Calculated properties

crystal & symmetry & case & theory & mean atomic volume [Å3/atom] & experiment \\
\hline
Nb$_{0.25}$W$_{0.75}$S$_2$ & No. 160 & statistically disordered mixed crystal & r²SCAN+rVV10 & 18.3 & - \\
CdSnS2 & P4/mmm & - & rVV10 & 23.2 & - \\
GeSiON$_2$ & No. 8 & - & r²SCAN & 12.7 & - \\
indium aluminum phosphide (InAl$_2$P$_3$) & No. 12 & under 0.5 GPa pressure & PET-OMat-S (machine-learned potential) & 22.8 & - \\
zirconium carbide (Zr$_4$C) & No. 221 & - & r²SCAN & 19.8 & - \\
Lu2Pd5B4 & Fmmm & - & r²SCAN & 13.5 & - \\
In$_2$Tl$_3$Cl$_2$Br$_3$ & No. 8 & - & HSE06 & 36.5 & - \\
NbAsO3 & P21 & - & r²SCAN+rVV10 & 14.4 & - \\
Pt$_2$TiSSe$_5$ & No. 156 & +1% equibiaxial strain in (0001) & rev-vdW-DF2 & 21.0 & - \\
Li$_2$BrCl & No. 156 & - & r²SCAN & 22.7 & - \\
copper zirconium oxide (Cu$_2$Zr$_2$O$_5$) & No. 2 & - & r²SCAN & 11.4 & - \\
Fe3Pd2Pt2Ni & I4mm & 1 + 1 superlattice & MACE-MPA-0 (machine-learned potential) & 13.9 & - \\
NaPF$_6$ & No. 225 & - & r²SCAN & 14.6 & volume 13.79 Å³/atom (diffraction) \\
CsLa3Ni8Ge8 & P4/mmm & - & r²SCAN & 19.0 & - \\
B1 RbF & - & - & PBE & 23.7 & volume 22.43 Å³/atom (diffraction) \\
RuAu3 & Cmmm & - & BEEF-vdW & 17.4 & - \\